Compound & Symmetry & Case & Functional & Remark & Result & experiment \\
\hline
Pd$_2$TiIn & P4/mmm & - & r2SCAN & metallic, and in good metals electrons carry most of the heat & κ$_e$ at room temperature (Wiedemann–Franz, PBEsol) 17 W/m-K; B/G ratio 3.35; v$_l$ 4.61 km/s; shear sound velocity 2.13 km/s; Debye velocity 2.40 km/s; Θ$_D$ 279 K; minimum lattice thermal conductivity 0.76 W/m-K & - \\
Y$_3$PdIn$_2$Al$_3$ & P$\bar{6}$2m & - & r2SCAN & metallic, and in good metals electrons carry most of the heat & electronic contribution to the thermal conductivity at room temperature (Wiedemann–Franz law) 24 W/m-K; B/G ratio 1.44; v$_l$ 5.29 km/s; shear sound velocity 3.18 km/s; Debye velocity 3.51 km/s; Θ$_D$ 374 K; minimum lattice thermal conductivity 0.83 W/m-K & - \\
cubic Laves phase TaCr$_2$ & - & temp. 300 K & r2SCAN & metallic, and in good metals electrons carry most of the heat; the lattice part leaves out scattering by electrons, so may be too high & electronic contribution to the thermal conductivity at room temperature (Wiedemann–Franz law) 19 W/m-K; κ$_L$ 36 W/m-K; lattice contribution to thermal conductivity in the isotopically pure limit 37 W/m-K; lattice thermal conductivity including grain-boundary scattering (100 nm grains) 16 W/m-K; thermal diffusivity α (lattice only) 13 mm²/s; isochoric volumetric heat capacity 2.76 MJ/(m³ K); specific-heat-weighted anharmonic phonon linewidth in percent of frequency 0.25 & - \\
Ti2AlC & R3m & - & r2SCAN & metallic, and in good metals electrons carry most of the heat & electronic contribution to the thermal conductivity at room temperature (Wiedemann–Franz law) 52 W/m-K; B/G ratio 1.23; v$_l$ 8.66 km/s; shear sound velocity 5.41 km/s; Debye velocity 5.96 km/s; Θ$_D$ 738 K; minimum lattice thermal conductivity 1.9 W/m-K & Ti2AlC (211 MAX phase, P63/mmc): longitudinal speed of sound 8500 m/s; Ti2AlC (P63/mmc): transverse speed of sound 5.3 km/s (by ultrasonic pulse echo, on a polycrystal), Debye temperature 619 K (polycrystal, calorimetric, low-temperature heat capacity) \\
Ta$_2$Se & P4/nmm & temp. 300 K & r2SCAN+rVV10 & metallic, and in good metals electrons carry most of the heat; the lattice part leaves out scattering by electrons, so may be too high & r²SCAN Wiedemann-Franz electronic thermal conductivity κ$_{el}$ at room temperature 5.2 W/m-K; phonon thermal conductivity along the a axis 17 W/m-K; κ$_{ph}$ ∥ b 17 W/m-K; phonon thermal conductivity parallel to c 1.6 W/m-K & - \\
NiPdSi$_2$ & P2$_1$/m & - & r2SCAN & metallic, and in good metals electrons carry most of the heat & electronic contribution to the thermal conductivity at room temperature (Wiedemann–Franz law) 47 W/m-K; B/G ratio 2.37; v$_l$ 6.27 km/s; shear sound velocity 3.26 km/s; Debye velocity 3.64 km/s; Θ$_D$ 457 K; minimum lattice thermal conductivity 1.3 W/m-K & - \\
CaMgAl & Imma & - & r2SCAN & metallic, and in good metals electrons carry most of the heat & electronic contribution to the thermal conductivity at room temperature (Wiedemann–Franz law) 49 W/m-K; B/G ratio 1.33; v$_l$ 6.46 km/s; shear sound velocity 3.95 km/s; Debye velocity 4.37 km/s; Θ$_D$ 449 K; minimum lattice thermal conductivity 0.95 W/m-K & - \\
hexagonal vanadium diboride & - & temp. 300 K & r2SCAN & metallic, and in good metals electrons carry most of the heat; the lattice part leaves out scattering by electrons, so may be too high & electronic contribution to the thermal conductivity at room temperature (Wiedemann–Franz law) 91 W/m-K; phonon thermal conductivity along the a axis 110 W/m-K; κ$_{ph}$ ∥ b 110 W/m-K; phonon thermal conductivity parallel to c 86 W/m-K & thermal conductivity 42 W/(m K) (hexagonal), thermal conductivity 42 W/(m K) (ceramic, 300 K) \\
Nb4C2PS & P-6m2 & - & r2SCAN & metallic, and in good metals electrons carry most of the heat & electronic contribution to the thermal conductivity at room temperature (Wiedemann–Franz law) 22 W/m-K; B/G ratio 1.75; v$_l$ 7.38 km/s; shear sound velocity 4.20 km/s; Debye velocity 4.67 km/s; Θ$_D$ 581 K; minimum lattice thermal conductivity 1.5 W/m-K & - \\
HfZrSn & P4/nmm & - & r2SCAN & metallic, and in good metals electrons carry most of the heat & electronic contribution to the thermal conductivity at room temperature (Wiedemann–Franz law) 17 W/m-K; B/G ratio 2.88; v$_l$ 4.11 km/s; shear sound velocity 2.00 km/s; Debye velocity 2.25 km/s; Θ$_D$ 236 K; minimum lattice thermal conductivity 0.56 W/m-K & - \\
Zr$_3$N$_2$ & R$\bar{3}$c & - & r2SCAN & metallic, and in good metals electrons carry most of the heat & electronic contribution to the thermal conductivity at room temperature (Wiedemann–Franz law) 17 W/m-K; B/G ratio 1.69; v$_l$ 7.30 km/s; shear sound velocity 4.19 km/s; Debye velocity 4.66 km/s; Θ$_D$ 569 K; minimum lattice thermal conductivity 1.5 W/m-K & - \\
Sc$_3$ZnAl$_2$ & P4/mmm & - & r2SCAN & metallic, and in good metals electrons carry most of the heat & κ$_e$ at room temperature (Wiedemann–Franz, PBEsol) 32 W/m-K; B/G ratio 1.65; v$_l$ 6.35 km/s; shear sound velocity 3.68 km/s; Debye velocity 4.08 km/s; Θ$_D$ 455 K; minimum lattice thermal conductivity 1.1 W/m-K & - \\
SrPdIn$_4$ & Cmcm & - & r2SCAN & metallic, and in good metals electrons carry most of the heat & electronic contribution to the thermal conductivity at room temperature (Wiedemann–Franz law) 36 W/m-K; B/G ratio 1.99; v$_l$ 3.58 km/s; shear sound velocity 1.96 km/s; Debye velocity 2.19 km/s; Θ$_D$ 224 K; minimum lattice thermal conductivity 0.49 W/m-K & - \\
Ta$_4$CuGe & I422 & - & r2SCAN & metallic, and in good metals electrons carry most of the heat & electronic contribution to the thermal conductivity at room temperature (Wiedemann–Franz law) 17 W/m-K; B/G ratio 1.64; v$_l$ 5.21 km/s; shear sound velocity 3.02 km/s; Debye velocity 3.35 km/s; Θ$_D$ 394 K; minimum lattice thermal conductivity 0.97 W/m-K & - \\
Ta$_2$Te$_3$ & C2/m & - & r2SCAN+rVV10 & metallic, and in good metals electrons carry most of the heat & r²SCAN Wiedemann-Franz electronic thermal conductivity κ$_{el}$ at room temperature 3.4 W/m-K; B/G ratio 1.65; v$_l$ 2.88 km/s; shear sound velocity 1.67 km/s; Debye velocity 1.85 km/s; Θ$_D$ 185 K; minimum lattice thermal conductivity 0.39 W/m-K & - \\
V$_6$C$_3$N & R3 & - & r2SCAN & metallic, and in good metals electrons carry most of the heat & electronic contribution to the thermal conductivity at room temperature (Wiedemann–Franz law) 9.6 W/m-K; B/G ratio 2.22; v$_l$ 8.74 km/s; shear sound velocity 4.64 km/s; Debye velocity 5.18 km/s; Θ$_D$ 715 K; minimum lattice thermal conductivity 2.2 W/m-K & - \\
holmium tritelluride (HoTe$_3$) & Cmcm & - & r2SCAN+rVV10 & metallic, and in good metals electrons carry most of the heat & r²SCAN Wiedemann-Franz electronic thermal conductivity κ$_{el}$ at room temperature 24 W/m-K; B/G ratio 1.88; v$_l$ 3.23 km/s; shear sound velocity 1.80 km/s; Debye velocity 2.01 km/s; Θ$_D$ 193 K; minimum lattice thermal conductivity 0.40 W/m-K & - \\
NiCu3 & Pm-3m & at 300 K & r2SCAN & metallic, and in good metals electrons carry most of the heat; the lattice part leaves out scattering by electrons, so may be too high & electronic contribution to the thermal conductivity at room temperature (Wiedemann–Franz law) 240 W/m-K; κ$_L$ 18 W/m-K; lattice contribution to thermal conductivity in the isotopically pure limit 18 W/m-K; lattice thermal conductivity including grain-boundary scattering (100 nm grains) 15 W/m-K; thermal diffusivity α (lattice only) 5.1 mm²/s; isochoric volumetric heat capacity 3.47 MJ/(m³ K); specific-heat-weighted anharmonic phonon linewidth in percent of frequency 1.3 & - \\
PrRh3B2 & P6/mmm & - & r2SCAN & metallic, and in good metals electrons carry most of the heat & electronic contribution to the thermal conductivity at room temperature (Wiedemann–Franz law) 20 W/m-K; B/G ratio 2.41; v$_l$ 5.86 km/s; shear sound velocity 3.03 km/s; Debye velocity 3.39 km/s; Θ$_D$ 424 K; minimum lattice thermal conductivity 1.2 W/m-K & - \\
Mg$_3$TaIr$_4$ & P4/mmm & - & r2SCAN & metallic, and in good metals electrons carry most of the heat & electronic contribution to the thermal conductivity at room temperature (Wiedemann–Franz law) 170 W/m-K; B/G ratio 1.83; v$_l$ 4.85 km/s; shear sound velocity 2.72 km/s; Debye velocity 3.03 km/s; Θ$_D$ 366 K; minimum lattice thermal conductivity 0.94 W/m-K & - \\
Sc$_2$Ni$_2$Sn & P4/mbm & - & r2SCAN & metallic, and in good metals electrons carry most of the heat & electronic contribution to the thermal conductivity at room temperature (Wiedemann–Franz law) 27 W/m-K; B/G ratio 2.56; v$_l$ 5.15 km/s; shear sound velocity 2.61 km/s; Debye velocity 2.92 km/s; Θ$_D$ 340 K; minimum lattice thermal conductivity 0.88 W/m-K & - \\
LaPtGaAl2 & I4mm & - & r2SCAN & metallic, and in good metals electrons carry most of the heat & electronic contribution to the thermal conductivity at room temperature (Wiedemann–Franz law) 27 W/m-K; B/G ratio 1.97; v$_l$ 4.69 km/s; shear sound velocity 2.58 km/s; Debye velocity 2.88 km/s; Θ$_D$ 315 K; minimum lattice thermal conductivity 0.74 W/m-K & - \\
Ca2Pt2Sn & Immm & - & r2SCAN & metallic, and in good metals electrons carry most of the heat & electronic contribution to the thermal conductivity at room temperature (Wiedemann–Franz law) 32 W/m-K; B/G ratio 2.31; v$_l$ 3.98 km/s; shear sound velocity 2.09 km/s; Debye velocity 2.33 km/s; Θ$_D$ 246 K; minimum lattice thermal conductivity 0.57 W/m-K & - \\
SrCr$_2$As$_2$ & I4/mmm & - & r2SCAN & metallic, and in good metals electrons carry most of the heat & κ$_e$ at room temperature (Wiedemann–Franz, PBEsol) 17 W/m-K; B/G ratio 1.98; v$_l$ 4.24 km/s; shear sound velocity 2.33 km/s; Debye velocity 2.60 km/s; Θ$_D$ 281 K; minimum lattice thermal conductivity 0.65 W/m-K & Debye temperature 256 K (calorimetric, T^3 term of the heat capacity) \\
CaLaIrZn & Amm2 & - & r2SCAN & metallic, and in good metals electrons carry most of the heat & electronic contribution to the thermal conductivity at room temperature (Wiedemann–Franz law) 18 W/m-K; B/G ratio 2.34; v$_l$ 3.58 km/s; shear sound velocity 1.87 km/s; Debye velocity 2.09 km/s; Θ$_D$ 214 K; minimum lattice thermal conductivity 0.48 W/m-K & - \\
MgZrNi$_4$ & F$\bar{4}$3m & - & r2SCAN & metallic, and in good metals electrons carry most of the heat & electronic contribution to the thermal conductivity at room temperature (Wiedemann–Franz law) 31 W/m-K; B/G ratio 2.15; v$_l$ 6.04 km/s; shear sound velocity 3.24 km/s; Debye velocity 3.62 km/s; Θ$_D$ 457 K; minimum lattice thermal conductivity 1.3 W/m-K & - \\
YSc$_4$O & Cmcm & - & r2SCAN & metallic, and in good metals electrons carry most of the heat & electronic contribution to the thermal conductivity at room temperature (Wiedemann–Franz law) 6.5 W/m-K; B/G ratio 1.57; v$_l$ 5.75 km/s; shear sound velocity 3.37 km/s; Debye velocity 3.74 km/s; Θ$_D$ 403 K; minimum lattice thermal conductivity 0.91 W/m-K & - \\
PtTe & R$\bar{3}$m & temp. 300 K & r2SCAN+rVV10 & metallic, and in good metals electrons carry most of the heat; the lattice part leaves out scattering by electrons, so may be too high & r²SCAN Wiedemann-Franz electronic thermal conductivity κ$_{el}$ at room temperature 55 W/m-K; κ$_L$ 9.1 W/m-K; lattice contribution to thermal conductivity in the isotopically pure limit 9.2 W/m-K; lattice thermal conductivity including grain-boundary scattering (100 nm grains) 5.0 W/m-K; thermal diffusivity α (lattice only) 5.2 mm²/s; isochoric volumetric heat capacity 1.75 MJ/(m³ K); specific-heat-weighted anharmonic phonon linewidth in percent of frequency 0.57 & - \\
LaN2 & C2/c & - & r2SCAN & metallic, and in good metals electrons carry most of the heat & electronic contribution to the thermal conductivity at room temperature (Wiedemann–Franz law) 29 W/m-K; B/G ratio 2.37; v$_l$ 5.16 km/s; shear sound velocity 2.68 km/s; Debye velocity 3.00 km/s; Θ$_D$ 365 K; minimum lattice thermal conductivity 0.98 W/m-K & - \\
MgTi4N5 & Immm & - & r2SCAN & metallic, and in good metals electrons carry most of the heat & electronic contribution to the thermal conductivity at room temperature (Wiedemann–Franz law) 22 W/m-K; B/G ratio 1.34; v$_l$ 10.4 km/s; shear sound velocity 6.35 km/s; Debye velocity 7.01 km/s; Θ$_D$ 985 K; minimum lattice thermal conductivity 2.9 W/m-K & - \\
YRuSi & Pnma & - & r2SCAN & metallic, and in good metals electrons carry most of the heat & electronic contribution to the thermal conductivity at room temperature (Wiedemann–Franz law) 10 W/m-K; B/G ratio 2.51; v$_l$ 5.59 km/s; shear sound velocity 2.85 km/s; Debye velocity 3.19 km/s; Θ$_D$ 364 K; minimum lattice thermal conductivity 0.92 W/m-K & - \\
BaNiRuGe$_2$ & I$\bar{4}$m2 & - & r2SCAN & metallic, and in good metals electrons carry most of the heat & electronic contribution to the thermal conductivity at room temperature (Wiedemann–Franz law) 29 W/m-K; B/G ratio 1.74; v$_l$ 4.21 km/s; shear sound velocity 2.40 km/s; Debye velocity 2.67 km/s; Θ$_D$ 289 K; minimum lattice thermal conductivity 0.66 W/m-K & - \\